For platinum (Pt), the first ionization potential is 8.96 eV. The measured first ionization potential of aluminum (Al) is 5.99 eV. For rubidium (Rb), the first ionization potential is 4.18 eV. Tables give the first ionization potential of iron (Fe) as 7.90 eV. The first ionization potential of scandium (Sc) is 6.56 eV. Niobium (Nb)'s first ionization potential is 6.76 eV. In the gas phase, zinc (Zn) has a first ionization potential of 9.39 eV as a free atom. The first ionization potential of sulfur (S) is 10.36 eV. The element uranium (U) has a first ionization potential of 6.19 eV. Manganese (Mn)'s first ionization potential is 7.43 eV.